Simulation summary

crystal  space group  case  functional  volume [Å³/atom]  experiment
UMn2Al10 intermetallic  Cmcm, no. 63  -  DFT (r2SCAN)  16  -
pyrochlore Y2Ru2O7  -  -1.5% strain applied along the [001] axis  DFT (r2SCAN)  12  -
Li2NpGeSe4  P2/m  -  DFT (r2SCAN)  23  -
CsRb3H4Po4  Imm2  -  DFT (r2SCAN)  35  -
strontium tin selenide SrSn2Se3  Immm, no. 71  -  PET-OMAD-S (machine-learned potential)  28  -
PbCu2(TeO3)2Cl2  P21, no. 4  -  r2SCAN+U  17  -
PdCuAsO  P4/nmm, no. 129  (001)-plane biaxial strain: +1.5%  DFT (r2SCAN)  17  -
Hf3Pt2NiAl3 intermetallic  P-62m, no. 189  +2.4% strain applied along the [0001] axis  PET-OMAD-S (machine-learned potential)  17  -
ZnVFeO4  Fd-3m, no. 227  statistically disordered mixed crystal  r2SCAN+U  11  -
Na2Fe(AsO4)(CO3)  P21/m, no. 11  -  r2SCAN+U  13  -
Co2PdBr6  C2/c  -  r2SCAN+U+rVV10  27  -
Ba7SrPb6Ti2O24  R3, no. 146  -  hybrid DFT (HSE06)  15  -
SrPdS2O  Cmcm  -  MACE-MPA-0 (machine-learned potential)  20  -
Ti2Pd2Au intermetallic  Cmcm, no. 63  -  DFT (r2SCAN)  16  -
Y3PdZn2 intermetallic  P-3m1, no. 164  -  DFT (r2SCAN)  22  -
zinc manganese iron nitride ZnMn4FeN6  C2/m, no. 12  -  DFT (r2SCAN)  9  -
β-HgS  F-43m, no. 216  -  HSE06+D3  25  volume = 25.05 Å³/atom (diffraction)
NaInO2  R-3m  -  LAK  13  -
Ba3Ag3In8  C2/m  -  DFT (r2SCAN)  28  -
barium samarium titanium oxide BaSm2Ti4O12  Pm, no. 6  -  DFT-PBE  13  -
PdCoNi6 intermetallic  Pmm2, no. 25  -  MACE-MPA-0 (machine-learned potential)  12  -
Hf2Rh  Fd-3m  -  DFT (r2SCAN)  19  -
SrGe3Si4  Cm, no. 8  -  DFT (r2SCAN)  21  -
scheelite-type EuMoO4  -  -  r2SCAN+U+rVV10  13  -